Experimentally, ScB2 (P6/mmm) has a volume of 10.08 Å³/atom (diffraction). Within DFT-PBEsol, AlB2-type scandium diboride in No. 191 is found to have a volume per atom of 10 A^3/atom.

Au2BaSi2 in No. 139 (element: Au) was studied in PBEsol, harmonic, where its PBEsol rms displacement of Au along one axis at 298 K equals 0.097 Å.

N3TiZr2 in No. 164 was studied in LDA+SOC, where its density of states within about 0.2 eV of the Fermi energy equals 0.342 states/eV per atom.

VMoCSi in P3m1 was studied in DFT-PBEsol (remark: without LO-TO splitting), where its maximum zone-center phonon frequency (no LO-TO splitting) equals 653 cm-1.

PdMg in Pm-3m (on the lattice of PdIn) was studied in DFT-PBE, where its computed E_g equals 0.0 eV.

Within DFT-r2SCAN, Be4N3O2P in No. 36 is found to have an E_form of -1.9 eV per atom.

MnNaO4Sb in No. 129 was studied in r²SCAN+U, where its computed E_g equals 0.6 eV.

Within DFT (LDA), AlCuNiTa in No. 99 is found to have a density of states within about 0.2 eV of the Fermi energy of 0.702 states/eV per atom and a mean carrier speed at the Fermi energy of 4.547 10⁵ m/s.

Within DFT (LDA), As4Mg7Se6Zr3 in No. 166 is found to have a density ρ of 5.17 g/cm³ and a Fermi-level density of states of 0.30 per eV per atom.

AlAu2Hf in No. 225 was studied in PET-OMAD-S (machine-learned potential), where its min. optical phonon freq. at Γ (imag. as negative) equals 80.11 cm-1.

rubidium in No. 139 was studied in DFT-PBE (remark: doubtful: it includes the strain energy of another functional's geometry), where its total energy with respect to the body-centered cubic phase equals -0.41 meV/atom.

Within DFT-PBEsol, H4Na2Pt in No. 139 (-1% biaxial strain parallel to (001)) is found to have a S-wave velocity of the polycrystalline material of 1.720 km/s and a Θ_D (elastic) of 245.2 K.

Mg2RhSr2 in No. 129 was studied in a learned potential, which relaxed it where DFT didn't, where its volume of the structure optimised with an ML potential alone equals 33.76 A^3/atom, its MLIP formation energy of the MLIP-relaxed structure equals -0.172 eV per atom and its energy above the hull after geometry optimization with a machine-learning force field alone equals 73 meV/atom.

Within DFT-r2SCAN, Sr2MgAl3 in R-3m is found to have an E_form of -0.2 eV per atom.

Ge_(1−x)Si_x (x = 40%) doped with 10^18.6 cm⁻³ Ga and grown at 900 °C was studied in HSE (25% exact exchange in Si, 33% in Ge) defect energies with mass action, where its log10 of the hole concentration in cm⁻³ equals 18.47 and its chemical potential excess over saturation equals -0.806 eV.

F2Fe2OS2Sr2 in No. 139 was studied in a test of r²SCAN's magnetic order (no splitting calculated), where its average altermagnetic spin splitting (HSE06) equals 0.000 eV.

AlH5Th2 in No. 140 was studied in r²SCAN+rVV10, where its largest principal value of ω_p equals 2.59 eV and its plasma frequency anisotropy ω_p,max/ω_p,mid equals 1.0.

B2Ir3Y in No. 191 was studied in DFT-PBEsol, where its density ρ equals 14.42 g/cm³ and its Fermi-level density of states equals 0.29 per eV per atom.

ClScSe in No. 59 was studied in DFT-HSE06, where its computed direct band gap equals 2.33 eV.

Al2TaTi in No. 123 (2/2 SL) was studied in DFT-PBEsol, where its e-ph resistivity at 300 K (I ∥ ab) equals 26.51 μΩ-cm, its phonon resistivity ρ_ph parallel to c at T = 300 K equals 22.99 μΩ-cm, its electron-phonon coupling parameter equals 0.396 and its electronic mean free path at T = 300 K equals 5.847 nm.

Within HSE06@PBE, cubic potassium bismuthide (P = 1 GPa) is found to have a computed E_g of 1.0 eV.

Within DFT-r2SCAN, Cs2F6LiTl in No. 164 is found to have a volume per atom of 19 A^3/atom.

TlCu3S2 in C2/m was studied in DFT-HSE06, where its computed E_g equals 1.2 eV.

Within HSEsol, GeMg2Se4 in No. 62 is found to have a magnetization M of 0.0 μ_B/atom.

Measurements on LaAlO3 (perovskite, R-3c) find a density of 6.532 g/cm³ (from unit-cell volume). Within DFT-PBE, LaAlO3 in Imma is found to have a density ρ of 6.37 g/cm³ and a cohesion energy of 6.68 eV per atom.

Ac2CoMnO6 in No. 12 was studied in r²SCAN+U fit to orders, mean field, where its mean-field estimate of the Curie point from J_ij fitted to spin-configuration energies equals 497 K.

yttrium thiophosphate in No. 82 was studied in DFT-r2SCAN, where its min. optical phonon freq. at Γ (imag. as negative) equals 63.29 cm-1.

cuprous bromide in No. 129 was studied in DFT-r2SCAN, where its energy of exfoliation equals 4.4 meV/Å^2.

Within derived from r²SCAN+U and from harmonic phonons (PBEsol), CoF2 in Fm-3m is found to have a volumetric heat capacity at 298 K (PBEsol, harmonic approximation) of 3.47 MJ/(m³·K).

In the lab, PtSnS (orthorhombic) shows a density of 10.06 g/cm³ (X-ray density). PtSnS in R3 was studied in r²SCAN+rVV10, where its density ρ equals 9.94 g/cm³, its E_hull (compound itself excluded from the hull) equals -118 meV/atom and its cohesion energy equals 4.90 eV per atom.

Al3GaIn2N6 in No. 8 was studied in HSE06+D4, where its computed largest gap near E_F equals 2.811 eV and its computed energy separation between the highest filled and lowest empty states equals 2.811 eV.

Experiment gives MoP (P-6m2) a band gap of 0 eV (a metal, no gap). molybdenum phosphide in No. 187 was studied in LAK, where its computed E_g equals 0.0 eV.